## At1 Cu1 O6 Sr2 (space group C2/m)
hybrid DFT (HSE06) results
largest sphere-integrated Cu moment magnitude: 0.77 μB

## Ac1 Fe1 O6 Pu1 (space group P312)
hybrid DFT (HSE06) results
largest sphere-integrated Fe moment magnitude: 4.03 μB
largest sphere-integrated Pu moment magnitude: 2.15 μB

## BaGaUO5 (space group C2/c)
hybrid DFT (HSE06) results
largest sphere-integrated U moment magnitude: 0.87 μB

## vivianite (Fe3(PO4)2·8H2O)
hybrid DFT (HSE06) results
largest sphere-integrated Fe moment magnitude: 3.49 μB
expt.: ordered moment 4.74 μB (vivianite, single crystal, for Fe, 4.2 K, Fe_II site at 0,0.3898,0, neutron diffraction)

## Br6 Cu2 Fe1 (space group C2/c)
hybrid DFT (HSE06) results
largest sphere-integrated Fe moment magnitude: 3.92 μB
largest sphere-integrated Cu moment magnitude: 0.47 μB
largest sphere-integrated Br moment magnitude: 0.14 μB

## Mg1 Mn1 O6 V2 (space group C2/c)
hybrid DFT (HSE06) results
largest sphere-integrated Mn moment magnitude: 4.14 μB
largest sphere-integrated V moment magnitude: 0.81 μB

## F12 K1 Rb4 Zn3 (space group Im-3m)
hybrid DFT (HSE06) results
largest sphere-integrated Zn moment magnitude: 0.11 μB

## Cr1 O8 Ta2 Zn2 (space group P-1)
hybrid DFT (HSE06) results
largest sphere-integrated Cr moment magnitude: 3.10 μB

## Cl8 Cu2 In1 K1 (space group P-1)
hybrid DFT (HSE06) results
largest sphere-integrated Cu moment magnitude: 0.66 μB
largest sphere-integrated Cl moment magnitude: 0.15 μB

## KF2 (space group C2)
hybrid DFT (HSE06) results
largest sphere-integrated F moment magnitude: 0.49 μB

## Cu2 Ge1 Ni1 O4 (space group Fmm2)
hybrid DFT (HSE06) results
largest sphere-integrated Ni moment magnitude: 1.63 μB

## Ge1 Mn1 O2 (space group P2_1)
hybrid DFT (HSE06) results
largest sphere-integrated Mn moment magnitude: 4.03 μB

## Co1 O6 Sn1 Te1 (space group P-31c)
hybrid DFT (HSE06) results
largest sphere-integrated Co moment magnitude: 2.70 μB

## ordered ScBr0.5Cl1.5 (space group C2/m)
hybrid DFT (HSE06) results
largest sphere-integrated Sc moment magnitude: 0.54 μB

## Ca2 Ce1 Mo1 O6 (space group P2_1/c)
hybrid DFT (HSE06) results
largest sphere-integrated Mo moment magnitude: 1.07 μB
largest sphere-integrated Ce moment magnitude: 0.10 μB

## RaCr2(P2O7)2 (space group P-1)
hybrid DFT (HSE06) results
largest sphere-integrated Cr moment magnitude: 2.44 μB

## Cl2 I1 K1 Mn1 (space group P2_1/m)
hybrid DFT (HSE06) results
largest sphere-integrated Mn moment magnitude: 4.34 μB

## Mn1 O4 W1 (space group C2/c)
hybrid DFT (HSE06) results
largest sphere-integrated Mn moment magnitude: 4.14 μB
expt.: Mn1 O4 W1 (wolframite, monoclinic P2/c): ordered moment 4.5 μB (for Mn, 9 K, neutron diffraction)

## Cs1 F4 Mo1 (space group P2_1/c)
hybrid DFT (HSE06) results
largest sphere-integrated Mo moment magnitude: 1.70 μB

## Br2 I4 Na1 U1 (space group C2)
hybrid DFT (HSE06) results
largest sphere-integrated U moment magnitude: 1.28 μB

## Ca1 Cd1 F6 Fe1 (space group P4_2nm)
hybrid DFT (HSE06) results
largest sphere-integrated Fe moment magnitude: 3.49 μB

## Ag2 Br9 Rb3 V1 (space group P-3m1)
hybrid DFT (HSE06) results
largest sphere-integrated V moment magnitude: 1.88 μB
largest sphere-integrated Ag moment magnitude: 0.15 μB
largest sphere-integrated Br moment magnitude: 0.15 μB

## Br8 Sr3 V1 (space group C222)
hybrid DFT (HSE06) results
largest sphere-integrated V moment magnitude: 2.61 μB

## Cl2 Co3 O10 Se4 (space group C2/m)
hybrid DFT (HSE06) results
largest sphere-integrated Co moment magnitude: 2.63 μB